WO<sub>3</sub> (P2<sub>1</sub>/c)
functional: HSE06
calculated direct gap E<sub>g</sub>^dir: 3.24 eV
experiment: WO3 (monoclinic, P21/c): band gap 2.8 eV

Cu3Ga3Se4S2 (C2)
functional: the Wannier-Mott model (on r²SCAN's masses and permittivity)
Wannier-Mott exciton radius: 57.7 Å
Wannier-Mott exciton binding energy: 0.014 eV

TiSc<sub>3</sub>N<sub>4</sub> (Pm-3m)
functional: SevenNet-0 (machine-learned potential)
Voigt–Reuss–Hill shear modulus: 100.4 GPa
E<sub>Hill</sub>: 259.2 GPa
second-order elastic constant C<sub>11</sub>: 360.0 GPa
second-order elastic constant C<sub>12</sub>: 130.7 GPa
second-order elastic constant C<sub>44</sub>: 91.81 GPa

VRuNa<sub>2</sub>O<sub>6</sub> (P1)
functional: r2SCAN
heat of formation: -1.88 eV/atom

KTe (P6<sub>3</sub>/mmc)
functional: PBE
ρ<sub>calc</sub>: 3.21 g/cm³
energy relative to competing phases: -7 meV/atom
cohesive energy (E<sub>coh</sub>): 2.49 eV/atom

Na2Ba6BiSbO12 (R-3)
functional: SevenNet-l3i5 (machine-learned potential)
lowest zone-centre optic mode frequency (negative when imaginary): 72.95 1/cm

SnAlTi<sub>4</sub>C<sub>2</sub> (P-6m2)
functional: r2SCAN
ρ<sub>calc</sub>: 5.22 g/cm³
cohesive energy (E<sub>coh</sub>): 5.89 eV/atom
density of states at the Fermi energy: 0.35 per eV per atom

CrVO4-type InPO<sub>4</sub> (Cmcm)
functional: an independent-particle absorption spectrum (r²SCAN, shifted to G0W0's gap)
Abbe no.: 81.1
polarization anisotropy of the absorption onset: 0.60 eV
photovoltaic efficiency limit for an absorber thickness of 500 nm: 0.0 %
α at λ = 315 nm: 0.00 per μm
birefringence (λ = 315 nm): 0.047
315 nm refractive index: 1.71
experiment: refractive index 1.608 (orthorhombic, least principal value)

Mn<sub>3</sub>Rb<sub>2</sub>F<sub>6</sub> (R-3m)
functional: r²SCAN+U
ρ<sub>calc</sub>: 2.30 g/cm³
energy relative to competing phases: 706 meV/atom

Co2O(PO4) (I41/amd)
functional: r2SCAN
ρ<sub>calc</sub>: 4.43 g/cm³
energy relative to competing phases: 22 meV/atom
cohesive energy (E<sub>coh</sub>): 5.13 eV/atom
density of states at the Fermi energy: 0.15 per eV per atom

CaNaBO<sub>3</sub> (P-62m)
functional: r²SCAN, of the electrons alone, at long wavelengths
refractive index: 1.615
refractive index anisotropy (Δn): 0.070

tetragonal TiPbO<sub>3</sub>, +2% equibiaxial strain in (001)
functional: r2SCAN
V/N: 12.7 A^3/atom
experiment: unstrained TiPbO3 (P4mm): volume 12.62 Å³/atom (298 K, diffraction)

Mn<sub>2</sub>Li<sub>2</sub>O<sub>5</sub> (P-1)
functional: r²SCAN+U
ρ<sub>calc</sub>: 4.12 g/cm³

rock salt TiC (Fm-3m), 3 GPa
functional: PBEsol
density of states within about 0.2 eV of the Fermi energy: 0.149 states/eV per atom
Voigt–Reuss–Hill shear modulus: 194.2 GPa
E<sub>Hill</sub>: 473.4 GPa
second-order elastic constant C<sub>11</sub>: 585.4 GPa
second-order elastic constant C<sub>12</sub>: 128.2 GPa
second-order elastic constant C<sub>44</sub>: 174.2 GPa
experiment: TiC (Fm-3m) at ambient pressure: shear modulus 178 GPa (ceramic, 96% dense, pulse-echo ultrasonic), Young's modulus 450 GPa (fibre), C11 515 GPa; TiC (NaCl structure, Fm-3m) at ambient pressure: C44 175 GPa; TiC (cubic, Fm-3m) at ambient pressure: C12 113 GPa (single crystal, 298 K)

delta-Al<sub>3</sub>Ni<sub>2</sub>
functional: PBEsol
ρ(300 K) for 8 nm × 8 nm wire: 17.6 μΩ-cm
weight resistivity due to phonon scattering (T = 300 K): 25.4 μΩ cm g/cm³

RuOsO2Br4 (C2/m)
functional: r2SCAN
width of the transparency window above the lowest plasmon: 0.00 eV
hyperbolic bandwidth: 2.91 eV
metric chroma (C*): 6
L* colour parameter: 69
CIELAB red–green component: 4
color coordinate b*: 4